With DFT (PBEsol), we obtain for orthorhombic LaScO$_3$ [#62] ((001) in-plane biaxial strain of +0.8%) an ε$_s$ of 32. Experimentally, unstrained LaScO3 (Pnma) has a static permittivity of 30 (298 K). With r2SCAN and r2SCAN+rVV10, we obtain for SnGeS3 [P21/c] an ε$_s$ of 27. Calculations on orthorhombic KZrF$_5$ [#71] (biaxially strained by -1.5% in the (001) plane, cell otherwise fixed) with DFT (PBEsol) yield an ε$_s$ of 8. Calculations on X2-Y$_2$SiO$_5$ [#15] with r2SCAN meta-GGA yield an ε$_s$ of 11. Experimentally, it has a static permittivity of 10.21 (monoclinic, single crystal, along b, 6 K, multi-mode whispering gallery microwave resonator). With r2SCAN meta-GGA, we obtain for monoclinic ScP$_3$O$_9$ [#9] an ε$_s$ of 6. Calculations on tetragonal Ca$_2$CuFeO$_3$S [#129] with r2SCAN and PBEsol+U yield an ε$_s$ of 48. Calculations on rhombohedral Ag$_2$Ta$_4$O$_{11}$ [#167] with r2SCAN meta-GGA yield an ε$_s$ of 75. With r2SCAN+D3(BJ), we obtain for Cs2La2SSe3 [P3m1] (+1.5% biaxial strain in the (0001) plane) an ε$_s$ of 12.